{"formula": "HgI2-type ZnCl2", "case": "valence-band holes", "xc": "r2SCAN + SOC", "S (600 K, doping 1e+18 cm⁻³) [uV/K]": 792, "S (600 K, doping 1e+19 cm⁻³) [uV/K]": 594, "S (600 K, doping 1e+20 cm⁻³) [uV/K]": 398, "S (600 K, doping 1e+21 cm⁻³) [uV/K]": 213}
{"formula": "Pb2CaO2Cl2", "case": "In_Pb in a sheet, 1 in every 10 substituted", "xc": "HSEsol", "calculated widest gap in the density of states around E_F [eV]": 1.889, "calculated energy separation between the highest filled and lowest empty states [eV]": 1.889, "M_tot per cell [μ_B]": 1, "max. atomic spin moment m_s [μ_B]": 0.162}
{"formula": "monoclinic K4CsH5", "sg": "No. 12", "case": "biaxially strained by -1% in the (001) plane", "xc": "HSE06", "calculated energy band gap [eV]": 3.9}
{"formula": "tetragonal AlGaCo4Ti2", "sg": "No. 123", "xc": "MACE-MPA-0 (machine-learned potential)", "volume per atom [Å³ per atom]": 12}
{"formula": "Ti3MgC", "sg": "Pm-3m", "case": "on the lattice of Ti3AlC", "xc": "r2SCAN", "remark": "without LO-TO splitting", "highest phonon wavenumber at q = 0 (without LO–TO splitting) [cm-1]": 698}
{"formula": "monoclinic MoSrO4", "sg": "No. 14", "xc": "r2SCAN", "elastic shear modulus [GPa]": 24.3, "tensile modulus [GPa]": 63.5, "Poisson ratio (ν)": 0.31, "mass density [g/cm^3]": 4.41, "bulk modulus [GPa]": 54.7, "universal anisotropy index A^U": 1.4, "lab value": "MoSrO4 (I41/a): shear modulus = 33 GPa, Young's modulus = 87 GPa, Poisson's ratio = 0.278 (298 K, Hill average from single-crystal elastic constants, ultrasonic pulse), bulk modulus = 73 GPa (from elastic constants compiled in Landolt-Börnstein); MoSrO4 (tetragonal, I41/a): density = 4.701 g/cm³ (298 K)"}
{"formula": "monoclinic Bi2AgTeO8", "sg": "No. 12", "xc": "r2SCAN", "principal component of the electric field gradient at the silver site [×10²¹ V/m²]": -4.56, "EFG asymmetry (Ag)": 0.55, "principal component of the electric field gradient at the bismuth site [×10²¹ V/m²]": -14.7, "EFG asymmetry (Bi)": 0.53, "size of the Bi NMR quadrupolar coupling C_Q [MHz]": 150, "max. NQR freq. (Bi) [MHz]": 24.4}
{"formula": "orthorhombic SnPd5Mn2", "sg": "No. 55", "xc": "r2SCAN+DMFT at 600 K with a fixed double counting", "resistivity change with the assumed scattering rate scaled by 0.1 [%]": 43, "S²σ (paramagnetic, DMFT, T = 600 K) [μW/(cm K²)]": 4.4, "electronic contribution to the thermal conductivity of the paramagnetic phase at 600 K (DMFT) [W/(m·K)]": 10.5}
{"formula": "monoclinic BeAs2", "sg": "No. 15", "xc": "r2SCAN", "Fröhlich-model mass m* of valence-band holes [m0]": 0.29, "m_e* (Fröhlich model) [m0]": 0.49}
{"formula": "FeRhPt", "sg": "Cmcm", "xc": "r2SCAN", "principal component of the electric field gradient at the iron site [×10²¹ V/m²]": 2.41, "principal component of the electric field gradient at the rhodium site [×10²¹ V/m²]": -1.64}
{"formula": "rhombohedral Ga7P3As4", "sg": "No. 160", "case": "Se_As (site 3 of 4), Se doping level: 25%", "xc": "mBEEF", "calculated widest gap in the density of states around E_F [eV]": 0.259, "calculated energy separation between the highest filled and lowest empty states [eV]": 0.000}
{"formula": "FrK2Ho(PO4)2", "sg": "P-3m1", "xc": "r2SCAN", "remark": "4f levels left out", "calculated energy band gap [eV]": 5.6}
{"formula": "Ba3Al2F12", "sg": "Pnnm", "xc": "r2SCAN", "minimum aluminum–fluorine bond distance d_min [Å]": 1.77, "minimum barium–fluorine bond distance d_min [Å]": 2.59}
{"formula": "cubic Ru2VTi", "sg": "No. 225", "xc": "r2SCAN", "unscreened Drude ħω_p [eV]": 3.27, "energy of the lowest plasmon mode [eV]": 10.89, "solar absorptance of an opaque sample [%]": 39, "luminous transmittance of a 10 nm thick film [%]": 7, "avg. Im ε_inter for λ from 800 to 2500 nm": 41}
{"formula": "TiSi3C4", "sg": "P-4m2", "case": "at 16 GPa", "xc": "WC", "volume per atom [Å³ per atom]": 10}
{"formula": "monoclinic PdSe2O5", "sg": "No. 15", "xc": "r2SCAN+rVV10", "elastic shear modulus [GPa]": 18.1, "tensile modulus [GPa]": 44.9, "Poisson ratio (ν)": 0.24, "mass density [g/cm^3]": 4.98, "bulk modulus [GPa]": 28.1, "universal anisotropy index A^U": 1.4}
{"formula": "MgHfPt2", "sg": "P4/mmm", "xc": "r2SCAN", "Hf 5d orbital occupancy per atom": 3.0, "band center ε_5d − E_F of occupied Hf states [eV]": -3.81, "Pt 5d orbital occupancy per atom": 9.1, "band center ε_5d − E_F of occupied Pt states [eV]": -3.90}
{"formula": "triclinic PdCoSr2O6", "sg": "No. 2", "xc": "r2SCAN+U", "K_0 [GPa]": 119}
{"formula": "tetragonal Ba5O4", "sg": "No. 139", "xc": "r2SCAN, for the best-conducting or the mean polarisation", "photon energy at which the interband ε_2 reaches 1 for the best-conducting or the mean polarization [eV]": 0.86}
{"formula": "orthorhombic AlOs2Sm2", "sg": "No. 71", "xc": "r2SCAN", "remark": "4f moments left out", "magnetic moment per atom [Bohr magnetons per atom]": 0.0}
{"formula": "rhombohedral Lu2CBr2", "sg": "No. 166", "xc": "HSE06", "calculated energy band gap [eV]": 1.6}
{"formula": "La2Si3", "sg": "Cmcm", "xc": "r2SCAN", "formation enthalpy [eV/atom]": -0.7}
{"formula": "delafossite InCuO2", "sg": "No. 166", "case": "v_O, growth conditions most conducive to defect formation", "xc": "r2SCAN with HSE06 band edges", "remark": "further charges may be stable", "defect formation energy ΔH_D,q (q = 0, E_F = E_V) [eV]": 2.62}
{"formula": "rhombohedral AgCs2I", "sg": "No. 160", "xc": "r2SCAN", "formation enthalpy [eV/atom]": -0.8}
{"formula": "LaRuIrP2", "sg": "I-4m2", "xc": "r2SCAN", "⟨q_Bader⟩(La) [e]": 1.58, "⟨q_Bader⟩(Ru) [e]": -0.09, "⟨q_Bader⟩(Ir) [e]": -0.59, "⟨q_Bader⟩(P) [e]": -0.45}
{"formula": "orthorhombic Ti3SiC", "sg": "No. 62", "xc": "r2SCAN", "elastic shear modulus [GPa]": 119, "tensile modulus [GPa]": 289, "Poisson ratio (ν)": 0.21, "mass density [g/cm^3]": 4.54, "bulk modulus [GPa]": 169, "universal anisotropy index A^U": 0.40}
{"formula": "alpha-MoO3", "sg": "No. 62", "xc": "a symmetry test for polarity (on r2SCAN+U's structure)", "intrinsic coercive electric field E_c [MV/cm]": 0}
{"formula": "YMg4Pd2", "sg": "P42/mnm", "xc": "r2SCAN", "principal component of the electric field gradient at the yttrium site [×10²¹ V/m²]": -4.17, "EFG asymmetry (Y)": 0.33, "principal component of the electric field gradient at the magnesium site [×10²¹ V/m²]": 1.30, "EFG asymmetry (Mg)": 0.31, "size of the Mg NMR quadrupolar coupling C_Q [MHz]": 6.23, "max. NQR freq. (Mg) [MHz]": 1.84}
{"formula": "B2 AlNi", "case": "+2% axial strain along [110] at fixed cross-section", "xc": "WC", "D(E) averaged from about 0.2 eV below to about 0.2 eV above E_F [states/eV per atom]": 0.423, "average Fermi velocity [10⁵ m/s]": 6.923}
{"formula": "orthorhombic CrNiCs2S4", "sg": "No. 70", "xc": "r2SCAN+rVV10", "density of states effective mass for electrons [m0]": 3.0, "CB effective density of states at 300 K [cm^-3]": 1.3e+20, "energy difference from the first conduction band to the next with the same spin [eV]": 0.00, "energy separation to the opposite-spin conduction band minimum [eV]": 0.31, "effective mass of a hole (m*_h) [m0]": 2.4, "density-of-states mass m_d* for holes [m0]": 4.5}
{"formula": "CuPdVO6", "sg": "P21212", "xc": "r2SCAN", "magnetic moment per atom [Bohr magnetons per atom]": 0.0}
{"formula": "stannite Ag2CdGeSe4", "sg": "I-42m", "case": "Er on Cd's site", "xc": "r2SCAN+rVV10 with HSE06 band edges", "remark": "4f levels left out", "(1+/0) charge transition level above the VBM [eV]": 0.86, "(1+/0) charge transition level below the CBM [eV]": 0.01}